DFT results

Q: What does r2SCAN+rVV10 give for CaSn₃Cl₈ in #166?
A: The electron density-of-states effective mass is 1.2 m₀, the effective density of states in the conduction band at 300 K is 3.1e+19 per cm³, the energy of the next conduction band above the lowest one is 0.65 eV, the effective hole mass is 1.9 m₀, the m*_DOS,h is 5.1 m₀ and the effective density of states in the valence band at 300 K is 2.9e+20 per cm³.

Q: What does DFT (r2SCAN) give for Na₂LiBe₂H₇ in #113?
A: The V/N is 10.1 Å^3/atom.

Q: What does DFT (r2SCAN) give for Ni₅Zn₂B₂As in #127?
A: The K0 is 178 GPa.

Task: estimate the dielectric-dependent PBE0 result for the a-Zr₀.₆Al₀.₄O₁.₁N₀.₄₇/GaN heterojunction (remark: a learned potential made the glass).
Answer: calculated forbidden gap width of the dielectric 4.071 eV

Task: estimate the DFT (r2SCAN) result for Ac2Ag5Zn5 in Pmmm.
Answer: modulus of elasticity in shear 30 GPa and E-modulus 80 GPa

Q: What does DFT (r2SCAN) give for ZrSn(BO₃)₂ in #148?
A: The average Bader volume per Zr atom is 10.0 Å^3, the average Bader volume per Sn atom is 19.6 Å^3, the average Bader volume per B atom is 1.6 Å^3 and the average Bader volume per O atom is 14.8 Å^3.

Task: estimate the r2SCAN+rVV10 result for La₅Sb₄Te in #71.
Answer: elastic constant C11 101 GPa, elastic constant C12 15.4 GPa, elastic constant C13 58.5 GPa, elastic constant C22 145 GPa, elastic constant C23 15.4 GPa and elastic constant C33 99.3 GPa

Task: estimate the DFT (r2SCAN) result for Ba₅SrTi₄O₁₄ in #38 (-0.5% uniaxial strain along [001]).
Answer: longest Sr–neighbour distance in the first coordination sphere 2.833 Å and mean transverse strain ε_trans 0.125 %

Task: estimate the hybrid DFT (HSE06) result for S-for-Si substitution at the C49-TiSi₂(021)//Si(110) interface (1.19×10¹⁴ per cm²) (remark: another sort of site lies lower; an idealized interface; the same calculation in r2SCAN failed its lab check).
Answer: dopant-induced shift of the electron Schottky barrier -0.01 eV

Task: estimate the DFT (r2SCAN) result for Mo₅Ge₃ in #140.
Answer: average on-site force constant of Mo 188 N/m and average on-site force constant of Ge 197 N/m

Q: What does r2SCAN+rVV10 give for K₈Au₂O₃ in #12?
A: The 3p orbital population per K atom (occupied states) is 6.0, the occupied K 3p band center relative to the valence band maximum is -13.40 eV, the 5d orbital population per Au atom (occupied states) is 9.9, the occupied Au 5d band center relative to the valence band maximum is -3.11 eV, the 2p orbital population per O atom (occupied states) is 5.3 and the occupied O 2p band center relative to the valence band maximum is -0.23 eV.

Q: What does DFT (r2SCAN) give for Na2Li(NH2)3 in P42/m?
A: The ΔHf is -0.47 eV/atom.

Task: estimate the r2SCAN+rVV10 result for In₂Se₂S in #109.
Answer: distance to the convex hull 86 meV atom⁻¹, cohesive energy Ec 3.38 eV/atom and ρ 4.23 g/cm³

Q: What does r2SCAN+rVV10 give for Ga4TeSe3 in Cm?
A: The ΔHf is -0.60 eV/atom.

Task: estimate the r2SCAN+U result for NiMnFeO₄ in #74.
Answer: ΔHf -1.70 eV/atom

Q: What does r2SCAN + spin-orbit coupling give for titania (TiO₂) in #139?
A: The r²SCAN bandgap including SOC is 2.09 eV.
As measured, TiO2 (I41/amd) has an optical gap of 3.2 eV (the edge, not the first allowed direct transition, at room temperature, by optical absorption).

Task: estimate the DFT-LDA result for Ti2ON in P-62m (1 + 1 superlattice) (remark: doubtful: it includes the strain energy of another functional's geometry).
Answer: ΔHf -2.65 eV/atom

Task: estimate the HSE06 + spin-orbit coupling result for holes in Y3ScO6 in Cmc21.
Answer: 900 K Seebeck coefficient when doped to 1e+18 carriers per cubic centimeter 791 μV K⁻¹, 900 K Seebeck coefficient when doped to 1e+19 carriers per cubic centimeter 593 μV K⁻¹, 900 K Seebeck coefficient when doped to 1e+20 carriers per cubic centimeter 395 μV K⁻¹ and 900 K Seebeck coefficient when doped to 1e+21 carriers per cubic centimeter 205 μV K⁻¹

Q: What does r2SCAN+rVV10 with HSE06 band edges give for Ga(010) on Si3N4(10−10) (β-silicon nitride structure)?
A: The electron injection barrier is 3.18 eV.

Q: What does DFT (r2SCAN) give for CsCu4Se3 in P4/mmm?
A: The modulus of the copper nuclear quadrupole coupling e²Qq/h is 19.2 MHz and the highest zero-field quadrupole resonance frequency of the Cu nuclei is 9.68 MHz.

Task: estimate the DFT (r2SCAN) result for ScHf₂Cu₄Ge₄ in #71.
Answer: free-carrier plasma energy without interband screening 3.50 eV, unscreened plasma energy (minimum over polarisation directions) 2.74 eV, lowest-energy plasmon 17.15 eV, total solar absorptance of an opaque surface 49 %, daylight transmission at 10 nm thickness 21 % and width of the hyperbolic frequency range 0.00 eV

Q: What does DFT (r2SCAN) give for HfIr in Cmcm?
A: The ΔHf is -1.00 eV/atom.
When HfIr (phase not stated) is measured, the formation enthalpy is -196.1 kJ/mol (crystal structure not reported).

Task: estimate the DFT (r2SCAN) result for La2Ga6Sn in P-3m1.
Answer: reflectivity (450 nm) 61 %, reflectivity (550 nm) 66 %, reflectivity (633 nm) 68 % and reflectivity (650 nm) 68 %

Q: What does DFT (r2SCAN) give for MgTa₃Ru₄ in #47?
A: The bulk modulus under hydrostatic loading is 236 GPa.

Task: estimate the DFT (r2SCAN) result for CsHgF₂ in #14.
Answer: distance to the convex hull 36 meV atom⁻¹, cohesive energy Ec 2.80 eV/atom, ρ 6.26 g/cm³ and DFT+SOC formation energy -2.070 eV/atom

Q: What does HSE06 + spin-orbit coupling give for the Al₀.₅₆₂₅Ga₀.₄₃₇₅Sb/GaAs₀.₀₆₂₅Sb₀.₉₃₇₅ heterojunction, strained to GaSb (110)?
A: The conduction band offset Ec(GaAs₀.₀₆₂₅Sb₀.₉₃₇₅) − Ec(Al₀.₅₆₂₅Ga₀.₄₃₇₅Sb) is -0.499 eV, the valence band offset Ev(Al₀.₅₆₂₅Ga₀.₄₃₇₅Sb) − Ev(GaAs₀.₀₆₂₅Sb₀.₉₃₇₅) is -0.215 eV, the calculated band gap Eg of Al₀.₅₆₂₅Ga₀.₄₃₇₅Sb is 1.20 eV and the calculated band gap Eg of GaAs₀.₀₆₂₅Sb₀.₉₃₇₅ is 0.481 eV.

Task: estimate the DFT (r2SCAN) result for Zr₂SeS₂ in #12.
Answer: V/N 21.5 Å^3/atom

Q: What does rVV10 give for Hf₄VS₆Se₄ in #156?
A: The density of states within about 0.4 eV of the Fermi energy is 0.235 states/eV per atom, the spin polarisation in the vicinity of the Fermi level is 66.84 % and the maximum spin magnetic moment on a single atom is 1.236 Bohr magnetons.

Q: What does DFT (r2SCAN) give for Ba₂AuSi₃ in #70?
A: The average Bader volume per Ba atom is 27.4 Å^3, the average Bader volume per Au atom is 29.7 Å^3 and the average Bader volume per Si atom is 24.3 Å^3.

Task: estimate the PBEsol + spin-orbit coupling result for Rh₆Sn₅B₂ in #189.
Answer: superconducting critical temperature Tc at μ* = 0.10 0.00 K and superconducting critical temperature Tc at μ* = 0.16 0.00 K

Q: What does HSE06 with spin-orbit coupling give for barium triselenide (BaSe₃) in #113?
A: The E_inv (HSE06, negative for inverted bands) is 1.99 eV, the Eg (HSE06+SOC) is 1.81 eV and the topological gap (HSE06) is 0.00 eV.

Q: What does HSE06 + spin-orbit coupling give for holes in BiInSe₃ in #36?
A: The 300 K Seebeck coefficient when doped to 1e+18 carriers per cubic centimeter is 469 μV K⁻¹, the 300 K Seebeck coefficient when doped to 1e+19 carriers per cubic centimeter is 284 μV K⁻¹, the 300 K Seebeck coefficient when doped to 1e+20 carriers per cubic centimeter is 159 μV K⁻¹ and the 300 K Seebeck coefficient when doped to 1e+21 carriers per cubic centimeter is 54 μV K⁻¹.